Task: estimate the PBEsol result for wurtzite BP (-1% (0001) biaxial strain).
Answer: lowest optical phonon at the zone centre (negative if imaginary) 210.6 cm⁻¹, mean lattice thermal conductivity at 300 K 484.8 W/(m K), lattice thermal conductivity across the c axis at 300 K 530.0 W/(m K), lattice thermal conductivity along the c axis at 300 K 394.3 W/(m K) and mean lattice thermal conductivity at 300 K with a single isotope of each element 536.2 W/(m K)
Experiment gives unstrained BP (F-43m) a thermal conductivity of 350 W/(m K) (300 K) and a thermal conductivity of 490 W/(m K). Experiment gives unstrained BP (zincblende, F-43m) a thermal conductivity of 4.6 W/(cm K).